As measured, NdFeO3 (Pnma) has an electronic permittivity of 5.34 (orthorhombic perovskite, single crystal, along c, 300 K, IR reflectivity above phonon frequencies) and a size of the birefringence of 0.08 (single crystal, at 0-2.0 THz, between a and c axes, negligible temperature dependence, THz time-domain spectroscopy). With r2SCAN+U and HSE06, we obtain for NdFeO3 (space group Pnma) a high-frequency dielectric constant ε_∞ of 5.13, an ionic contribution to the dielectric constant of 19.4, an index of refraction (n) of 2.27, a Δn of 0.027, a below-bandgap Fresnel reflectance of 0.150 and an electronic polarizability volume of 8.26 Å³ per formula unit. Calculations on cubic Sm3Au3Sb4 (space group I-43d) with r2SCAN and r2SCAN+rVV10 yield a high-frequency dielectric constant ε_∞ of 22.8, an ionic contribution to the dielectric constant of 6.11, an index of refraction (n) of 4.78, a Δn of 0.000, a below-bandgap Fresnel reflectance of 0.428 and an electronic polarizability volume of 51.6 Å³ per formula unit. Calculations on orthorhombic dipotassium triselenide (K2Se3) (space group Cmc2_1) with r2SCAN and r2SCAN+rVV10 yield a high-frequency dielectric constant ε_∞ of 5.76, an ionic contribution to the dielectric constant of 2.83, an index of refraction (n) of 2.40, a Δn of 0.917, a below-bandgap Fresnel reflectance of 0.170 and an electronic polarizability volume of 21.9 Å³ per formula unit. Calculations on monoclinic SrV3O8 (space group C2/m) with HSE06 yield a high-frequency dielectric constant ε_∞ of 4.12, an index of refraction (n) of 2.03, a Δn of 0.194, a below-bandgap Fresnel reflectance of 0.115 and an electronic polarizability volume of 20.6 Å³ per formula unit. Calculations on orthorhombic BaO3 (space group Aea2) with r2SCAN yield a high-frequency dielectric constant ε_∞ of 2.98, a min. optical phonon freq. (Γ point) of 43 cm-1, a max. Gamma-point phonon frequency (incl. LO/TO splitting) of 916 cm-1 and an average frequency ω_avg of the polar lattice vibrations of 68 cm-1. Measurements on Na2SO4 (Fddd) find a refractive index of 1.485 (at 589 nm). Measurements on Na2SO4 (thenardite, Fddd) find a size of the birefringence of 0.013. Calculations on disodium sulfate-III with HSE06 yield a high-frequency dielectric constant ε_∞ of 2.18, an index of refraction (n) of 1.48, a Δn of 0.002, a below-bandgap Fresnel reflectance of 0.037 and an electronic polarizability volume of 5.82 Å³ per formula unit. With r2SCAN and r2SCAN+rVV10, we obtain for Mg(HSeO3)2·4H2O (space group C2/c) a high-frequency dielectric constant ε_∞ of 2.44, an ionic contribution to the dielectric constant of 2.44, an index of refraction (n) of 1.56, a Δn of 0.053, a below-bandgap Fresnel reflectance of 0.048 and an electronic polarizability volume of 18.3 Å³ per formula unit. Calculations on monoclinic NaNbS6 (space group Cc) with HSE06 yield a high-frequency dielectric constant ε_∞ of 5.54, an index of refraction (n) of 2.35, a Δn of 0.463, a below-bandgap Fresnel reflectance of 0.163 and an electronic polarizability volume of 24.9 Å³ per formula unit.